Experimentally, NiSb2O6 (P42/mnm) has an ordered moment of 1.6 μB (for Ni, 1.5 K, neutron powder diffraction). According to HSE06 hybrid DFT, trirutile NiSb$_{2}$O$_{6}$ has a largest atomic magnetic moment of 1.73 μB, a saturation magnetisation μ_0M_s of 0.00 T and an energy change from FM to the most stable non-FM ordering of -5 meV per magnetic atom.